When L12 Ag3In is calculated with MACE-MPA-0 (machine-learned potential), the lowest optical phonon at the zone centre (negative if imaginary) is 81.96 cm⁻¹.
We ran r2SCAN+rVV10, from the Fermi surface on In2BN (Pma2) and found that its mean plasma frequency is 6.18 eV.
When cubic BAs (F-43m) (at 5 GPa) is calculated with PBEsol on HSE06 bands + SOC, the electron mobility at 300 K (mean over directions) is 1414 cm²/(V s) and the hole mobility at 300 K (mean over directions) is 2108 cm²/(V s).
When Pd4HgIn3 (Im-3m, no. 229) (wavelength: 800, thickness: 10) is calculated with GGA-PBEsol, the least plasma energy over polarisations is 7.13 eV, the reflectance at 800 nm is 90 %, the plasmonic quality −ε1/ε2 at 800 nm is 4.34, the lightness L* is 69, the redness a* is 8 and the yellowness b* is -3.
When body-centered cubic niobium metal is calculated with GGA-PBEsol, the bulk modulus is 184 GPa. Experiment gives it a bulk modulus of 169 GPa (298 K, isothermal, ultrasonic).
When 2H-AgGaO2 (P63/mmc) is calculated with PET-OMAD-S (machine-learned potential) (remark: without LO-TO splitting), the highest zone-center phonon frequency is 679 cm-1. Measurements on AgGaO2 (3-layer polytype, R-3m) find a highest zone-centre phonon of 674 cm⁻¹ (powder, Raman).
We ran GGA-PBEsol on Rh3InN (Pm-3m, no. 221) and found that its net magnetic moment is 0.0 μB/atom.
When c-boron phosphide is calculated with HSE06@PBE, the theoretical band gap is 2.0 eV. Experimentally, it has a band gap of 2.0 eV (300 K).
We ran GGA-PBEsol on ScZnGeP (P4/nmm) (wavelength: 1550, thickness: 10) and found that its least plasma energy over polarisations is 3.10 eV, its reflectance at 1550 nm is 69 %, its plasmonic quality −ε1/ε2 at 1550 nm is 0.24, its lightness L* is 79, its redness a* is 1 and its yellowness b* is 0.00.
We ran GGA-PBEsol on B1 calcium sulphide (+2% uniaxial strain parallel to [001]) and found that its volume is 23 Å³/atom. When unstrained CaS (Fm-3m) is measured, the volume is 23.03 Å³/atom (diffraction).
We ran r²SCAN on BaAgAu (P-6m2, no. 187) and found that its density is 8.46 g/cm³, its energy above competing phases is -8 meV/atom, its cohesive energy is 3.36 eV/atom and its states at Fermi level is 0.30 per eV per atom.
When GdNb3Mo2H4 (P4/mmm) is calculated with r²SCAN, the formation energy is -0.3 eV/atom.
When ScNi2Ga (Fm-3m) is calculated with GGA-PBE, the density is 6.96 g/cm³, the cohesive energy is 4.63 eV/atom and the states at Fermi level is 0.61 per eV per atom.
When rutile iridium dioxide is calculated with vdW-DF-C09, the density of states within about 0.2 eV of the Fermi level is 0.473 states/eV per atom.
We ran GGA-PBEsol on ordered Ga0.75Al0.25Sb (R3m, no. 160) (remark: without LO-TO splitting) and found that its highest zone-center phonon frequency is 321 cm-1.
We ran SevenNet-0 (machine-learned potential) on ScYN2 (P4/nmm) and found that its shear modulus (Hill average) is 100.9 GPa, its Young's modulus (Hill average) is 255.2 GPa, its elastic constant C11 is 315.8 GPa, its elastic constant C12 is 118.7 GPa, its elastic constant C13 is 108.9 GPa and its elastic constant C33 is 322.7 GPa.
When 1T-TiSe2 (P-3m1) (-0.8% biaxial strain in the (0001) plane) is calculated with rev-vdW-DF2, the theoretical band gap is 0.0 eV. Experimentally, unstrained TiSe2 (P-3m1) has a band gap of 0.07 eV.
We ran GGA-PBEsol on the neutral Te vacancy (next to 3 Cd and 1 Hg) in ordered Cd0.5Hg0.5Te (R3m, no. 160) (32-atom simulation cell) and found that its theoretical gap between filled and empty levels is 0.179 eV.
We ran GFN1-xTB (tight binding) on ordered Ge0.5Si0.5C (P-4m2, no. 115) (-1% uniaxial strain parallel to [001]) and found that its theoretical band gap is 2.3 eV.
We ran GGA-PBEsol on AlB2-type zirconium diboride (ε_biax = -1.6% in the (11-20) plane) and found that its lowest optical phonon at the zone centre (negative if imaginary) is 471.9 cm⁻¹, its electron-phonon coupling constant λ is 0.111 and its electrons' mean free path at 300 K is 55.56 nm.
We ran r2SCAN+rVV10 with independent particles and HSE06's gap, where absorption reaches 1 per μm on CsVCl6 (R-3m, no. 166) (gap: HSE06, wavelength: 577, thickness: 500) (remark: by direct transitions alone, 0.21 eV above the indirect gap) and found that its photon energy at which absorption reaches 1 per μm is 1.82 eV.
When rock-salt strontia (ε_biax = -1% in the (001) plane) is calculated with PET-OMat-S (machine-learned potential), the volume is 17 Å³/atom. When unstrained SrO (Fm-3m) is measured, the volume is 17.01 Å³/atom (diffraction).
We ran the RPA on the volume (on PBEsol's orbitals) on Cs2Ac3SbPo4 (R-3m) and found that its volume by the RPA is 45.15 Å³ per atom.
When Ti2NiP2 (Pnma, no. 62) is calculated with r²SCAN, the formation energy is -1.2 eV/atom.
We ran r²SCAN on HfOs3B4 (P63/m) and found that its density is 15.33 g/cm³, its cohesive energy is 7.34 eV/atom and its states at Fermi level is 0.272 per eV per atom.
We ran GGA-PBEsol on 2H-zinc(II) sulfide ((0001) biaxial strain, ε∥ = +3%, ε⊥ = 0) and found that its mean distance to the nearest neighbour is 2.352 Å, its shortest distance from Zn to its first shell of neighbours is 2.352 Å and its longest distance from Zn to its first shell of neighbours is 2.368 Å.
We ran GGA-PBEsol on MoPt2-type WPt2 and found that its density is 21.23 g/cm³, its mean distance to the nearest neighbour is 2.718 Å, its lattice constant a is 2.759 Å, its lattice constant b is 3.941 Å, its lattice constant c is 8.260 Å and its mean distance from the W site to its 12 nearest neighbours is 2.762 Å.
We ran r2SCAN+U on Mn2VO4 (Imma) and found that its largest atomic moment is 4.08 μB.
When γ-sodium fluoroberyllate (Pnma, no. 62) is calculated with r2SCAN+rVV10, the lowest optical vibration is 59 cm⁻¹, the highest vibration at Γ, with the longitudinal shift is 947 cm⁻¹, the total width of the hyperbolic ranges is 309 cm⁻¹ and the lowest polar vibration is 172 cm⁻¹.
When LiAlVF6 (P-31c, no. 163) is calculated with r2SCAN+U, the volume is 10 Å³/atom.
When NOF (nitrosyl fluoride) (Pmn21, no. 31) is calculated with rev-vdW-DF2, the net magnetic moment is 0.0 μB/atom.
We ran MACE-MPA-0+D3(BJ) (machine-learned potential) on a sheet of ordered BiSbSe1.5Te1.5 (C2/m, no. 12) (1-layer) and found that its cleavage energy is 0.4 J/m2.